Simulation summary

r2SCAN run on ilmenite nickel titanate (R-3) finished: volume = 10.0 Å³ per atom; vs observed: volume = 10.08 Å³/atom (diffraction)
r2SCAN run on LiScZr2O6 (Pmc2_1) finished: volume = 11.6 Å³ per atom
PBEsol run on B3 aluminum arsenide, uniaxially strained by +1.5% along [001] finished: volume = 23.0 Å³ per atom; vs observed: unstrained AlAs (F-43m): volume = 22.67 Å³/atom (diffraction)
HSE06 run on Li2CuGaSb2 (P-4m2) finished: volume = 19.9 Å³ per atom
r2SCAN run on hexagonal strontium nickelate finished: volume = 11.9 Å³ per atom
PBE run on BaCaIrH7 (P3m1) finished: volume = 12.7 Å³ per atom
r2SCAN run on Ba3LaFe4O12 (R-3) finished: volume = 12.2 Å³ per atom
r2SCAN+D4 run on AuAlTe2 (I-42d) finished: volume = 29.6 Å³ per atom
HSE06 run on monoclinic indium germanate finished: volume = 13.0 Å³ per atom; vs observed: volume = 12.73 Å³/atom (300 K, diffraction)
PBE run on SrIn4 (I4/mmm) finished: volume = 30.8 Å³ per atom
PBE run on CsCl-type cesium bromide finished: volume = 42.1 Å³ per atom
r2SCAN run on lead hafnate (C2/m) finished: volume = 14.5 Å³ per atom; vs observed: PbHfO3 (Pbam): volume = 14.12 Å³/atom (diffraction)